DFT results

TiNb5 (Cmmm, orthorhombic) was studied in r2SCAN meta-GGA, where its average partial charge on titanium by Bader partitioning equals 0.92 e and its average partial charge on niobium by Bader partitioning equals -0.18 e.

Within DFT (PBEsol), Mg2SiTe4 (I-42m) is found to have a relative permittivity εr (electronic contribution, averaged over directions) of 6.765 and an orientationally averaged refractive index in the long-wavelength limit of 2.601.

Within r2SCAN0, Sr3Y8MnF32 (Pm, monoclinic) is found to have a calculated bandgap of 8.80 eV.

Within r2SCAN meta-GGA, ScNi2Al3 (P6/mmm, hexagonal) is found to have an unscreened plasma energy of the conduction electrons of 3.90 eV, a minimum Drude plasma frequency over polarization directions of 3.50 eV, a lowest plasmon excitation energy of 15.98 eV, an absorptance averaged over the solar spectrum in the opaque limit of 41 %, a T_lum (film thickness 10 nm) of 33 % and a width of the photon-energy range with hyperbolic dispersion of 0.00 eV.

Within r2SCAN+rVV10 with HSE06 band edges, a missing mercury atom (VHg) in HgCd3Cl8 (R-3m, rhombohedral) (in equilibrium with the competing phases the host would decompose into) (remark: further charges may be stable) is found to have a defect formation energy E^f for a mid-gap Fermi level of 2.20 eV.

MnHfSnO6 (P42nm, tetragonal) was studied in r2SCAN+U shifted to the HSE06 gap, where its RI at 589 nm (polarization ⊥ c) equals 2.28 and its n (E ∥ c, λ = 589 nm) equals 2.40.

Within r2SCAN meta-GGA, Ba2MgPt3Sn4 (P-4m2) is found to have an ε2 at 0.5 eV excluding the intraband (Drude) term of 50, an ε2 at 0.75 eV excluding the intraband (Drude) term of 31, an ε2 at 1 eV excluding the intraband (Drude) term of 22, an ε2 at 1.25 eV excluding the intraband (Drude) term of 19, an ε2 at 1.5 eV excluding the intraband (Drude) term of 19 and an ε2 at 2 eV excluding the intraband (Drude) term of 12.

zinc blende gallium(III) phosphide (F-43m, cubic) was studied in PET-OMat (a learned potential that was trained on PBE), at its own relaxed structure and not DFT's, where its formation enthalpy equals -0.42 eV atom⁻¹. Experiment gives it a formation enthalpy of -24.4 kcal/mol (sphalerite, 298 K, dissociation pressure).

Within HSE06 hybrid DFT, CsTl2MoBr8 (P2/m, monoclinic) is found to have a size of the largest magnetic moment inside any molybdenum atomic sphere of 1.95 μ_B and a size of the largest magnetic moment inside any thallium atomic sphere of 0.18 μ_B.

Within r2SCAN+rVV10, Pm-3m YbHg(100) on Cmcm TaB(010) is found to have a work of interfacial separation of 3.12 J/m2, a shortest nearest-neighbor distance across the interface of 2.79 Å and a work function of YbHg minus that of TaB of -0.36 eV.

Within r2SCAN+U+rVV10, ScCrO2Cl2 (Pmm2) is found to have a single-layer thickness (outermost atoms, center to center) of 5.27 Å, a single-layer strain on separation from the parent crystal of 0.0 %, a bulk interlayer spacing of 7.88 Å and a shortest interatomic distance between layers of 3.66 Å.

Within r2SCAN meta-GGA, LaRuPdSi2 (I-4m2, tetragonal) is found to have a 11 component of the elastic stiffness tensor in Voigt notation of 233 GPa, a 12 component of the elastic stiffness tensor in Voigt notation of 109 GPa, a 13 component of the elastic stiffness tensor in Voigt notation of 86.7 GPa, a 33 component of the elastic stiffness tensor in Voigt notation of 157 GPa, a 44 component of the elastic stiffness tensor in Voigt notation of 96.2 GPa and a 66 component of the elastic stiffness tensor in Voigt notation of 116 GPa.

Rb4LiPa3Te8 (R-3m) was studied in r2SCAN+rVV10, where its magnetic moment per atom equals 0.25 Bohr magnetons per atom.

Ba2BeZrS5 (Cmc21) was studied in r2SCAN + spin-orbit coupling, where its bandgap (r2SCAN, SOC included) equals 1.22 eV.

Within r2SCAN meta-GGA, Sr2LaNi4Ga2 (C2/m, monoclinic) is found to have a plasma frequency ωp of 3.28 eV, a vF,rms of 3.84 ×10⁵ m/s, an electrical resistivity times electron MFP of 18.8 ×10⁻¹⁶ Ω m², a minimum plasma frequency of 2.16 eV, a plasma frequency along the direction where it is highest of 4.38 eV and a ρλ along the most favorable axis of 12.1 ×10⁻¹⁶ Ω m².

Ba2IrZn2 (C2/m, monoclinic) was studied in r2SCAN meta-GGA, where its average partial charge on barium by Bader partitioning equals 1.16 e, its average partial charge on iridium by Bader partitioning equals -1.50 e and its average partial charge on zinc by Bader partitioning equals -0.41 e.

Within HSE06 + spin-orbit coupling, the In0.5Al0.125Ga0.375As0.6875P0.3125/In0.875Ga0.125P interface, coherently strained to (001)-oriented GaAs is found to have a ΔEc (In0.875Ga0.125P relative to In0.5Al0.125Ga0.375As0.6875P0.3125) of -0.0311 eV, a ΔEv (In0.5Al0.125Ga0.375As0.6875P0.3125 relative to In0.875Ga0.125P) of 0.311 eV, a calculated energy gap of In0.5Al0.125Ga0.375As0.6875P0.3125 of 1.21 eV and a calculated energy gap of In0.875Ga0.125P of 1.49 eV.

FeBiTe (P21/c) was studied in DFT (PBEsol) (remark: doubtful: the cells may differ in a second way, such as a distortion that only some of them made, so their differences needn't come from the stated change; without LO-TO splitting), where its highest-frequency Γ mode without LO–TO splitting equals 286 cm⁻¹.

Sr2HfO4 (Pbam, orthorhombic) (ε_biax = -1.5% in the (001) plane) was studied in N12-SX, where its calculated bandgap equals 5.23 eV.

Ti3Cu2 (I4/mmm, tetragonal) (under 4 GPa) was studied in r2SCAN+SOC, where its electronic DOS in a window of about ±0.2 eV centered on the Fermi energy equals 0.999 states/eV per atom.

Within r2SCAN meta-GGA, scandium oxyfluoride (ScOF) (P41212, tetragonal) is found to have a mean atomic volume of 12.6 Å³ per atom. In the lab, ScOF (P21/c) shows a volume of 11.46 Å³/atom (diffraction).

Cs2LiInCl6 (P-3m1, trigonal) was studied in DFT (PBEsol), where its lowest Γ-point phonon frequency excluding acoustic modes (imaginary reported as negative) equals 32.97 cm⁻¹.

Tm4Ir7Ge6 (Im-3m) was studied in r2SCAN meta-GGA, where its optical absorption per unit volume of a small spherical particle in water between 400 and 700 nm equals 7.7 μm²/μm³ and its optical absorption per unit volume of a small spherical particle in water between 700 and 1350 nm equals 3.1 μm²/μm³.

Within r2SCAN meta-GGA, Hf3ZrO8 (P-1, triclinic) (temperature: 300 K) is found to have a κL of 9.5 W/mK, an isotopically pure lattice thermal conductivity of 9.5 W/mK, a lattice thermal conductivity of a polycrystal with 100 nm grains of 6.2 W/mK, a lattice heat diffusivity of 3.5 mm²/s, a CV per unit volume of 2.70 MJ/(m³ K) and a heat-capacity-weighted anharmonic linewidth-to-frequency ratio in percent of 1.5.

ErAs/6H-SiC(000-1) was studied in r2SCAN with HSE06 band edges (remark: this method failed its lab check; 4f levels left out), where its electron barrier height equals 2.67 eV and its hole barrier height equals 0.24 eV.

Within r2SCAN meta-GGA, CaBi4Si3O13 (P63) (remark: without LO-TO splitting) is found to have a highest-frequency Γ mode without LO–TO splitting of 1022 cm⁻¹.

PbNbF7 (P21/m, monoclinic) was studied in r2SCAN meta-GGA, where its electron DOS effective mass equals 13 m_0, its effective density of states for electrons at T = 300 K equals 1.2e+21 cm^-3, its splitting between the lowest and second-lowest conduction bands equals 0.00 eV, its hole mass equals 2.7 m_0, its hole density-of-states effective mass equals 4.4 m_0 and its effective density of states in the valence band at 300 K equals 2.3e+20 cm^-3.

Within r2SCAN shifted to the HSE06 gap, BaNp2F8 (C2/m, monoclinic) is found to have a direct absorption onset at α = 1 μm⁻¹ of 3.92 eV, a calculated excess of the optical onset over the energy gap of 0.09 eV, a direct absorption onset at α = 10 μm⁻¹ of 5.45 eV, a direct optical absorption coefficient α at λ = 589 nm of 0.00 per μm and a limiting efficiency of a 0.5-micrometre-thick solar cell based on the direct absorption spectrum of 0.1 %.

Cs3RbCd2Cl8 (P-3m1, trigonal) was studied in r2SCAN+rVV10, where its rubidium electric field gradient (Vzz) equals -4.62 ×10²¹ V/m², its asymmetry parameter of the electric field gradient at Rb equals 0.00, its Rb quadrupolar coupling constant CQ (absolute value) equals 14.9 MHz, its maximum rubidium nuclear quadrupole resonance (NQR) frequency equals 7.45 MHz, its cadmium electric field gradient (Vzz) equals -7.80 ×10²¹ V/m² and its asymmetry parameter of the electric field gradient at Cd equals 0.00.

Hole carriers in KSb2(PO4)(SO4)2 (P-1, triclinic) was studied in HSE06 + spin-orbit coupling, where its Seebeck coefficient (1e+18 cm⁻³ doping, 900 K) equals 784 uV/K, its Seebeck coefficient (1e+19 cm⁻³ doping, 900 K) equals 585 uV/K, its Seebeck coefficient (1e+20 cm⁻³ doping, 900 K) equals 387 uV/K and its Seebeck coefficient (1e+21 cm⁻³ doping, 900 K) equals 187 uV/K.

a PrMoO4Br(010) slab (P-1, triclinic) (outermost layer O, subsurface Br) was studied in r2SCAN meta-GGA, where its surface energy equals 0.42 J/m2.

K3B6O10Br (R3m, rhombohedral) was studied in r2SCAN meta-GGA, where its nearest-neighbour bond length d(B–O) equals 1.36 Å, its nearest-neighbour bond length d(K–O) equals 2.79 Å and its nearest-neighbour bond length d(K–Br) equals 3.31 Å.